Pt5RhZr2 in Pbam, #55
functional: r2SCAN
reflectivity (450 nm): 59 %
reflectivity (550 nm): 54 %
reflectivity (633 nm): 55 %
reflectivity (650 nm): 56 %

BeCN2 in I-4m2, holes
functional: r2SCAN + SOC
thermoelectric power (TEP) at 900 K with doping of 1e+18 per cubic centimetre: 747 μV/K
thermoelectric power (TEP) at 900 K with doping of 1e+19 per cubic centimetre: 549 μV/K
thermoelectric power (TEP) at 900 K with doping of 1e+20 per cubic centimetre: 351 μV/K
thermoelectric power (TEP) at 900 K with doping of 1e+21 per cubic centimetre: 165 μV/K

Tc2WSc in Fm-3m, #225
functional: r2SCAN+DMFT at 600 K with a fixed double counting
proportion of states on the magnetic ions at the poorer edge of the DMFT band gap, defined as 0 if the gap is absent or set by a broad band: 0.00 %

Pd2SrAs2 in I4/mmm, #139, in the unit cell of SrCo2As2
functional: HSE06
remark: doubtful: it relaxed to a cell whose proportions differ from the given one's by over 8%
calculated bandgap: 0.0 eV
observed: unstrained Pd2SrAs2 (I4/mmm): band gap = 0 eV (a metal, no gap)

InAgI2 in C2/m, #12
functional: r2SCAN+rVV10
formation energy relative to the convex hull: 84 meV/atom
atomisation energy per atom: 2.54 eV per atom
mass density: 5.37 g/cm³
ΔHf (incl. SOC): -0.341 eV per atom

Pnma Cd2GeAs4(001) on I-42m Zr3GeO8(001)
functional: r2SCAN+rVV10
ideal work of separation: 0.568 J/m2
shortest film–substrate distance: 2.44 Å
interface dipole: -0.685 eV

ordered Zn0.5Hg0.5Se in Cm, #8
functional: LDA
lowest zone-centre optic mode frequency (negative when imaginary): 20.21 cm-1

Ir2Rh3Ni2 in P-1, #2
functional: r2SCAN
μ_0M_s: 0.25 T
P(EF): 10 %